First-principles data

PtS (P42/m) was studied in r2SCAN, where its convex hull distance ΔE_hull equals 36 meV/atom, its cohesive energy of the solid equals 4.83 eV atom⁻¹, its ρ equals 10.96 g/cm3 and its heat of formation with spin-orbit effects included equals -0.479 eV atom⁻¹. Experimentally, PtS (P42/mmc) has a cohesive energy of 921 kJ/mol (heats of formation) and a density of 10.04 g/cm³ (300 K). Experimentally, PtS (tetragonal, P42/mmc) has a formation enthalpy of -82 kJ/mol.
A Sb dopant on a S site (site 3 of 3) in AlLa3MgS7 (P63) (1 in 14) was studied in rev-vdW-DF2 (remark: doubtful: the moment doesn't fit the electron count, so bands are partly filled on this k-mesh), where its theoretical maximum bandgap in the neighbourhood of the Fermi energy equals 1.218 eV and its theoretical ε(lowest unoccupied) − ε(highest occupied) equals 0.000 eV.
LaSc2Pt4Al (R-3m) was studied in r2SCAN, where its average volume per atom equals 19.3 A^3/atom.
Within MACE-MPA-0 (machine-learned potential), Ba4SeS2Te (Pmmm) is found to have an average volume per atom of 37.3 A^3/atom.
Within PBEsol, RuO2 (P42/mnm) (+1.5% biaxial strain in the (110) plane) is found to have a lowest optical phonon frequency at Γ (imaginary shown as negative) of 183.7 cm⁻¹.
MoW3S5Se3 (P3m1) (+1.6% uniaxial strain along [11-20]) was studied in CHGNet 0.3.0+D3(BJ) (machine-learned potential) (remark: without LO-TO splitting), where its highest Γ-point phonon frequency equals 393 cm⁻¹.
Within MEAM (force field), Pd4Mo (R-3m) (+1.5% biaxial strain in the (0001) plane, other dimensions held) is found to have a strain energy of 8.642 meV/atom and a direction-averaged in-plane stress σip (positive for tension) of 5.927 GPa.
TmRh3B (Pm-3m) was studied in r2SCAN (remark: 4f moments left out; the magnetic order is undecided), where its net spin moment equals 0.09 μ_B/atom. Measurements on TmRh3B (Pm-3m) find a saturation moment per atom of 1.16 μB (polycrystal, magnetization at 2 K in 120 kOe).
2H epsilon-GaSe was studied in HSE06, where its theoretical Eg^dir equals 1.84 eV. In experiments on GaSe (P-6m2), the smallest direct gap is 2.02 eV (2H epsilon layered hexagonal, 300 K, optical absorption).
Ga8Mn4La (I4/mmm) was studied in r2SCAN, where its number of 4s electrons per gallium atom in filled states equals 1.1, its normalized first moment of the occupied Ga 4s projected density of states about EF equals -6.62 eV, its number of 4p electrons per gallium atom in filled states equals 2.2 and its normalized first moment of the occupied Ga 4p projected density of states about EF equals -3.79 eV.
Within r2SCAN, Al5Cu3NiPt (P4mm) (remark: doubtful) is found to have a ΘD (elastic) of 401.7 K.
AgCu4Dy (F-43m) was studied in PBEsol (remark: 4f moments left out), where its net spin moment equals 0.00 μ_B/atom. Experimentally, it has a saturation moment per atom of 1.47 μB (AuBe5 type, polycrystal, 4.2 K, extrapolated to infinite field, Faraday magnetization).
Hole transport in Ru3Zr2Sb2 (R3m) was studied in r²SCAN+SOC (remark: The undoped crystal's own electrons and holes change the coefficient by 10 μV/K or more up to 10¹⁸ per cm³ at 600 K and up to 10¹⁹ at 900 K, and the second set's often at heavier doping and lower temperature too. Those values hang on the gap, and on giving electrons and holes the same relaxation time. HSE06 gives these bands a gap of 1.15 eV), where its maximum power factor divided by relaxation time at 300 K equals 7.6 ×10¹⁰ W/(m K² s), its maximum power factor divided by relaxation time at 600 K equals 25 ×10¹⁰ W/(m K² s) and its maximum power factor divided by relaxation time at 900 K equals 44 ×10¹⁰ W/(m K² s).
Within r²SCAN+rVV10, PaTl2Sb2Se6 (C2/m) is found to have a conduction-band effective mass of 0.62 m₀.
Within the RPA on formation and cohesion (on r²SCAN's orbitals), Pt3MgO6 (Cmmm) is found to have an E_f (RPA) of -1.06 eV atom⁻¹ and an E_coh (RPA) of 4.35 eV atom⁻¹.
Within r²SCAN+U, Ca2NiTeO6 (P21/c) is found to have a magnitude of CQ(Ni) of 3.05 MHz, a frequency of the uppermost Ni NQR line of 1.57 MHz, a Vzz(Te) of -1.16 ×10²¹ V/m² and an electric field gradient asymmetry η at the tellurium nucleus of 0.54.
Within r2SCAN, Al2Cu3Mg (P4/mmm) is found to have a mean Mg Bader volume of 5.7 Å³, a mean Cu Bader volume of 19.9 Å³ and a mean Al Bader volume of 8.1 Å³.
Within HSE12s, HfTe (P-6m2) (at 4 GPa) is found to have a theoretical bandgap energy of 0.00 eV.
Fe2CoZnN (P4/mmm) was studied in r²SCAN+SOC, where its MAE per unit volume equals 2.61 MJ/m³, its anisotropy energy E_ani equals 0.29 meV per magnetic atom, its magnetocrystalline anisotropy field μ₀H_A equals 5.1 T, its magnetic hardness parameter κ equals 1.40, its upper bound on (BH)_max equals 334 kJ/m³ and its spin part of the magnetisation equals 1.30 T.
Ca3OTe2 (C2/c) was studied in r²SCAN+rVV10, where its theoretical smallest direct gap including spin–orbit coupling (SOC) equals 2.51 eV.
Within PBEsol, TaOBr3 (P21/m) is found to have an incompressibility of 12 GPa.
Within r²SCAN+SOC, C26H26F6N8O6Si (P-1) is found to have a SOC-induced valence-band spin splitting of 0.00 meV, a valence-band spin-splitting strength αv of 0.00 eV Å, a spin-orbit-induced spin splitting in the conduction band of 0.00 meV and a spin-splitting coefficient αCB of 0.00 eV Å.
a PdNF(110) slab (P-1) (terminated by PdNF over PdNF) was studied in r²SCAN+rVV10, where its vertical relaxation of surface fluorine (negative towards the centre of the slab) equals 0.03 angstrom, its vertical relaxation of surface palladium (negative towards the centre of the slab) equals 0.04 angstrom and its vertical relaxation of surface nitrogen (negative towards the centre of the slab) equals 0.13 angstrom.
Within r2SCAN, CuGeP2 (I-42d) (remark: metallic, and in good metals electrons carry most of the heat) is found to have an electronic thermal conductivity LσT at 300 K (Wiedemann–Franz) of 23 W/(m K), a bulk modulus divided by modulus of rigidity of 3.95, a P-wave velocity VP of 5.30 km/s, a transverse sound velocity of 2.30 km/s, a Debye-averaged speed of sound of 2.60 km/s, a Debye temperature θD of 292 K and a theoretical minimum κL of 0.79 W/(m K).
Within derived from HSE06, and from the study of doping limits (r²SCAN, against HSE06's band edges), MgAl2SiP4 (I-42m) is found to have an energy difference between the n-type and p-type doping limits of 1.02 eV.
A Sn dopant on an In site in perovskite InBiO3 (Pna21) (in the growth that favours it most) was studied in r²SCAN with HSE06 band edges (remark: further charges may be stable), where its charge-state +1 formation energy (EF at the VB maximum) equals -1.92 eV.
RhHfSr (P4/nmm) was studied in r2SCAN, where its wavelength of the dip in reflectivity equals 520 nm and its reflectivity at the dip wavelength equals 39 %.
CrK5O4F2 (Amm2) was studied in HSE06, where its theoretical bandgap energy equals 2.45 eV.
Within r2SCAN, ZnHg3Se4 (R3m) is found to have an average volume per atom of 27.8 A^3/atom.
Within r2SCAN, KRb3Sb2O5 (Cm) is found to have an average volume per atom of 23.3 A^3/atom.
Within r2SCAN, L21 InAu2Yb is found to have an unscreened free-carrier plasma energy ħω_p of 5.42 eV, a lowest plasmon frequency of 3.68 eV, a width of the transparent region above the plasmon frequency of 0.00 eV, a plasmonic FOM (−Re ε/Im ε) at 633 nm of 2.1, a percentage of solar radiation absorbed by an opaque slab of 19 % and a light transmittance τv of a 10 nm layer of 36 %.
A Ge–Zr defect pair (Ge_Al–Zr_Al) in AlN was studied in HSE06 (remark: shallow levels aren't counted), where its highest charge state in which the defect is stable equals 2 e.